First-principles data

| formula | symmetry | system | experiment | method | remark | result |
|---|---|---|---|---|---|---|
| Pd3C | R-3c, No. 167 | - | - | r²SCAN | - | width of the energy window where the principal components of Re ε differ in sign 0.00 eV; chroma C* 2; lightness in CIE L*a*b* colour space 74; colour coordinate a* 2; b* component in CIE L*a*b* color space 0.0; minimum principal-axis plasma energy ħω_p,min 3.64 eV |
| Hf3Pd4 | R-3, No. 148 | - | - | rev-vdW-DF2 | - | N(E) within ~0.4 eV of E_F 0.661 states/eV per atom |
| CdIn2GeAs4 | I-42m, No. 121 | - | - | r²SCAN+rVV10 | without LO-TO splitting | highest Γ-point phonon frequency 258 cm-1 |
| SrPbCu4O4 | P-1, No. 2 | - | - | r²SCAN+U | - | calculated E_gap 1.96 eV |
| film of Mo3B2(100) [P4/mbm] on yttrium disilicide (10-10) [P6/mmm] | - | - | - | r²SCAN+rVV10 | - | ideal work of separation 3.80 J m-2; smallest cross-interface atomic separation 2.08 angstrom; contact potential V_c -0.06 eV |
| Ni3Sn2V(PO4)6 | R3, No. 146 | - | - | r²SCAN+U shifted to the HSE06 gap | - | long-wavelength refractive index 1.80; ε_inf 3.22; refractive index at 589 nm 1.85; Δn (long-wavelength limit) 0.062; birefringence (λ = 589 nm) 0.064; optical absorption edge at 1 μm⁻¹ (direct transitions only) 2.69 eV |
| LiCd | P-6m2, No. 187 | - | - | r²SCAN | - | crystallographic density D_x 5.15 g/cm3; formation energy with respect to competing phases 111 meV/atom; cohesive energy (E_coh) 1.48 eV per atom; N(E_F) 0.40 per eV per atom |
| LaPdCuAl5 | Imm2, No. 44 | - | - | r²SCAN | - | stiffness matrix element C44 46.8 GPa; stiffness matrix element C55 61.5 GPa; stiffness matrix element C66 74.0 GPa |
| SrAg2RuCl8 | P-1, No. 2 | - | - | r²SCAN+rVV10 | - | conduction-band effective mass along the [10−1] axis 2.6 mₑ; electron effective mass m* along a direction tilted 26° from the reciprocal axis b* 8.8 mₑ |
| ordered Au3In0.5Al1.5 | P2_1/m, No. 11 | - | - | r²SCAN | - | formation energy from the elements -0.28 eV per atom |
| LaPtBi2 | P4/nmm, No. 129 | - | - | r²SCAN+rVV10 | - | spectral position of the reflectivity minimum 480 nm; dip reflectance 42 % |
| KMnNpTe3 | P2_1/m, No. 11 | - | - | r²SCAN+rVV10 | - | calculated E_gap 0.70 eV |
| Sc2Zr | C2/m, No. 12 | - | - | r²SCAN | - | mean interband contribution to Im ε between 800 and 2500 nm 34.1; mean absorption cross section per unit volume of a small sphere in water at wavelengths from 700 to 1350 nm 5.0 μm² per μm³; mean absorption cross section per unit volume of a small sphere in water at wavelengths from 400 to 700 nm 14.8 μm² per μm³ |
| V4CrMn | P4/mmm | - | - | PET-OMat-S (machine-learned potential) | - | elastic tensor component C44 38.75 GPa; Poisson's ratio (Hill) 0.369; speed of sound (longitudinal, polycrystalline) 6.421 km/s; transverse wave speed c_T in a polycrystalline solid 2.927 km/s; Debye characteristic temperature from elastic data 422.9 K |
| Na4B2O5 | C2/c, No. 15 | p-type conduction | - | HSE06 + spin-orbit coupling | The holes are so heavy that they may hop rather than move in bands, which the calculation assumes | S (300 K, doping 1e+18 cm⁻³) 835 μV K⁻¹; S (300 K, doping 1e+19 cm⁻³) 637 μV K⁻¹; S (300 K, doping 1e+20 cm⁻³) 438 μV K⁻¹; S (300 K, doping 1e+21 cm⁻³) 239 μV K⁻¹ |
| V3Fe4Ga | R-3m, No. 166 | - | - | r²SCAN | - | interband contribution to ε_2 at 0.5 eV 71; interband contribution to ε_2 at 0.75 eV 53; interband contribution to ε_2 at 1 eV 51; interband contribution to ε_2 at 1.25 eV 34; interband contribution to ε_2 at 1.5 eV 28; interband contribution to ε_2 at 2 eV 19 |
| InAlPSb | R3m, No. 160 | same cell size and shape as InAlAsSb | - | PET-OMat-S (machine-learned potential) | - | lowest q = 0 optical phonon frequency ν_opt (minus sign if imaginary) 37.84 cm-1 |
| BiRuO4 | C2/c, No. 15 | - | - | r²SCAN | - | calculated minimum direct energy gap 0.57 eV; calculated band gap in the presence of spin-orbit coupling 0.24 eV |
| Zr6IrSn | Pm-3 | - | - | r²SCAN | - | principal EFG component V_zz at the Zr site 12.1 ×10²¹ V/m²; Zr-site field-gradient asymmetry parameter 0.82; magnitude of e²qQ/h at the Zr site 51.3 MHz; highest NQR transition frequency for Zr 14.0 MHz; principal EFG component V_zz at the Ir site 0.00 ×10²¹ V/m²; principal EFG component V_zz at the Sn site 0.00 ×10²¹ V/m² |
| CsIn2MoF8 | P-1, No. 2 | - | - | HSE06 | - | calculated E_gap 3.57 eV |
| PbCuTe2O7 | Pbcm | - | - | r²SCAN+U | - | formation energy relative to the convex hull 0.0 meV/atom; crystallographic density D_x 7.07 g/cm3; formation energy E_f calculated with spin–orbit coupling (SOC) -1.150 eV per atom |
| RbO2Cl | Cmcm, No. 63 | - | - | r²SCAN | - | ε(0) 5.5 |
| Cs2CaMgAs2 | Ibam, No. 72 | - | - | r²SCAN+rVV10 | - | formation energy relative to the convex hull 11 meV/atom; cohesive energy (E_coh) 2.91 eV per atom; crystallographic density D_x 4.01 g/cm3 |
| La2CuGaSe5 | Cmc2_1, No. 36 | point defect V_Cu, growth conditions most conducive to defect formation | - | r²SCAN+rVV10 with HSE06 band edges | - | formation energy with the Fermi level at midgap 0.17 eV |
| RbCr(SO4)2 | P-3, No. 147 | - | saturation moment per atom = 0.25 μB (powder, 1.8 K, magnetisation against field) | r²SCAN+U | - | net magnetization 0.25 μB/atom |
| Hf3Se2 | I4/mmm, No. 139 | ultrathin sheet, 1-layer slab | - | r²SCAN+D3(BJ) | - | cleavage energy 0.62 J m-2 |
| C11H9CdN7O4 | P-1, No. 2 | - | - | r²SCAN+rVV10 | - | V/N 10.2 Å³ per atom |
| Cu2ZrTeSeS | C2/m, No. 12 | - | - | r²SCAN | - | Cu 3d orbital occupancy per atom 9.7; Cu 3d-band center vs. VBM (occupied states) -2.91 eV; Zr 4d orbital occupancy per atom 2.8; Te 5s orbital occupancy per atom 1.8; Te 5s-band center vs. VBM (occupied states) -11.42 eV; Te 5p orbital occupancy per atom 4.5 |
| AlSiP3 (100) surface | Pnma, No. 62 | slab thickness = 8.8 Å | - | MS0 | doubtful: it includes the strain energy of another functional's geometry | surface energy γ 0.79 J m-2 |
| Mg2HgCdTe4 | P3m1 | - | - | WC | - | V/N 33.8 Å³ per atom |
| C15H14Cl2CuN6O2 | P-1, No. 2 | - | - | r²SCAN+rVV10 | - | formation energy from the elements -0.02 eV per atom |
| AgBSe2 | Cc | at 4 GPa | - | HSE06 | - | calculated minimum direct energy gap 1.765 eV |